crystal & space group & case & method & remark & result & experimental value \\
\hline
2H-molybdenum(IV) selenide & - & - & PBE+D3 & - & bulk modulus 55 GPa & bulk modulus 45.7 GPa (2H, high-pressure X-ray diffraction) \\
triclinic C26H24Cl6N2O2Pt & #2 & - & hybrid DFT (HSE06) & - & computed least direct gap 2.88 eV; computed band gap with spin-orbit coupling 2.88 eV; computed least direct gap with spin-orbit coupling 2.93 eV & - \\
VCo & Pm-3m & - & HSEsol & - & computed band gap 0.00 eV & - \\
SrAgSb & P-6m2 & - & DFT (PBEsol) & - & bulk modulus 49 GPa & - \\
monoclinic Ni5 O6 & #12 & - & r2SCAN+U & - & bulk modulus 165 GPa & - \\
monoclinic Np1 O8 S2 & #12 & - & hybrid DFT (HSE06) & - & computed band gap 3.35 eV & - \\
cubic Au1 Mg1 Sc1 Zn1 & #216 & - & DFT (r2SCAN) & - & electrons per atom (filled shells, Sc 3d) 2.3; band centre from the Fermi level (filled shells, Sc 3d) -1.88 eV; electrons per atom (filled shells, Au 5d) 9.7; band centre from the Fermi level (filled shells, Au 5d) -5.11 eV; electrons per atom (filled shells, Zn 3d) 10; band centre from the Fermi level (filled shells, Zn 3d) -7.47 eV & - \\
tetragonal C2 Nb1 Ti1 & #123 & - & DFT (LDA) & - & energy of formation -0.85 eV per atom & - \\
orthorhombic Al3 Cd4 Ga1 Y4 & #44 & - & PET-OMat-S (machine-learned potential) & - & volume 22.9 Å³ per atom & - \\
crednerite CuMnO2 & - & - & r2SCAN+U, with faces that a learned potential relaxed and DFT didn't & - & formation energy of a 5 nm particle, from slabs that a learned potential relaxed and DFT didn't -1.418 eV per atom & - \\
orthorhombic Os1 Pt5 & #65 & - & DFT (r2SCAN) & - & lowest optical phonon at the zone centre (negative if imaginary) 93.33 cm⁻¹ & - \\
rhombohedral La7 Mo7 O30 & #148 & - & r2SCAN+U & - & net moment 0.07 μB per atom & - \\
CoPd6Zn5 & Immm & - & DFT (r2SCAN) & - & plasma frequency 5.66 eV; rms Fermi velocity 8.27 ×10⁵ m/s; resistivity times mean free path 13.8 ×10⁻¹⁶ Ω m²; lowest plasma frequency 4.85 eV; highest plasma frequency 6.85 eV; resistivity times mean free path along best axis 9.64 ×10⁻¹⁶ Ω m² & - \\
rhombohedral Ba2 Ce1 O6 Po1 & #148 & - & DFT (r2SCAN) & - & field gradient Vzz (Po) -0.35 ×10²¹ V/m²; field gradient's asymmetry (Po) 0.00; field gradient Vzz (O) 3.69 ×10²¹ V/m²; field gradient's asymmetry (O) 0.38; quadrupole coupling size (O) 2.29 MHz; highest NQR line (O) 0.667 MHz & - \\
tetragonal Pd3 Sc2 Y1 & #123 & -1.6% biaxial strain in the (001) plane & DFT (PBEsol) & doubtful & energy relative to the unstrained cell 6.028 meV/atom & - \\
TlDySe2 & R-3m & self-trapped hole & r2SCAN+rVV10 & no self-trapped carrier was found & trapping energy 0.00 eV & - \\
tetragonal Mg1 Pd3 Sc2 & #123 & +3.6% uniaxial strain along [110], other dimensions held & DFT (PBEsol) & - & computed band gap 0.00 eV & - \\
monoclinic Cu1 Ni3 Pt2 & #12 & - & DFT (r2SCAN) & - & sizes of spin moments (with spin-orbit coupling, Pt) 0.28 μB; net spin moment (with spin-orbit coupling) 2.91 μB per formula unit & - \\
titanium nitride (001) on an yttrium disilicate (110) substrate & - & - & r2SCAN+rVV10 & this method failed a lab check: a work of adhesion's change between two substrates & work of separation 1.15 J/m²; work of adhesion (at most twice the metal's surface energy) 1.15 J/m²; contact angle 111 degrees & - \\
alpha-trimagnesium dibismuthide & - & - & hybrid DFT (HSE06) & - & computed band gap 0.24 eV & Mg3Bi2 (amorphous): band gap 0.15 eV (film) \\
hexagonal Co3 Rh1 & #194 & - & MACE-MPA-0 (machine-learned potential) & - & lowest optical phonon at the zone centre (negative if imaginary) 93.83 cm⁻¹ & - \\
orthorhombic Cs1 Cu1 S4 & #19 & H at an interstitial site (H_i) & r2SCAN+rVV10 with HSE06 band edges & - & zero phonon line (electron capture at charge 0) 1.62 eV; relaxation energy (electron capture at charge 0) 0.25 eV; mean phonon energy (electron capture at charge 0) 30 meV; lower bound on the Huang Rhys factor (electron capture at charge 0) 8.3; classical barrier to nonradiative capture (electron capture at charge 0) 1.89 eV; emission peak if radiative (electron capture at charge 0) 1.37 eV & - \\
beta-gallium sesquiselenide & #9 & Ga self-interstitial (Ga_i), in the growth that favours it most & r2SCAN with HSE06 band edges & - & formation energy with Fermi level at valence band top (charge +3) -1.03 eV; formation energy with Fermi level at valence band top (charge +2) 0.10 eV; formation energy with Fermi level at valence band top (charge +1) 0.96 eV; formation energy with Fermi level at valence band top (charge 0) 2.83 eV; formation energy with Fermi level at valence band top (charge -1) 4.81 eV & - \\
monoclinic Ge1 Pt1 Se4 & #12 & at 300 K & r2SCAN+rVV10 & - & cubic forces at classical thermal displacements percent of harmonic 15; four phonon percent of heat carrying phonons scattering 5; tunnelling percent of conductivity 1 & - \\
orthorhombic Fe1 Mn3 & #38 & - & DFT (r2SCAN) & - & states at the Fermi level per eV per atom of its element (Mn 3d) 0.68; states at the Fermi level per eV per atom of its element (Fe 3d) 1.07 & - \\
Ge47S30Te23 glass & - & - & r2SCAN+rVV10 & a learned potential made the glass & electronic dielectric constant 12.2; static dielectric constant 28.4 & - \\
tetragonal Ca1 O6 Sr1 V2 & #121 & at 4 GPa & DFT (PBEsol) & - & volume 10.6 Å³ per atom & - \\
orthorhombic Bi3 Sr2 & #71 & - & r2SCAN+rVV10 & - & elastic constant (C44) 10.9 GPa; elastic constant (C55) 26.6 GPa; elastic constant (C66) 19.0 GPa & - \\
monoclinic Cu1 Mg1 Mn3 O8 & #12 & - & r2SCAN+U & - & energy above hull 48 meV/atom; density 4.43 g/cm³ & - \\
monoclinic Ca2 Ho1 O6 Ta1 & #14 & at 600 K & DFT (r2SCAN) & - & median free path (heat carriers) 9.9 nm; median speed (heat carriers) 2.9 km/s; median lifetime (heat carriers) 2.8 ps & - \\
orthorhombic ordered Mo0.75W0.25Te2 & #44 & -1.6% uniaxial strain along [100] & r2SCAN+rVV10 & - & energy relative to the unstrained cell 2.734 meV/atom; uniaxial stress, positive in tension -2.073 GPa & - \\
cubic Cs2MgFe(CN)6 (cesium magnesium ferrocyanide) & #225 & - & hybrid DFT (HSE06) & - & computed band gap 5.82 eV & - \\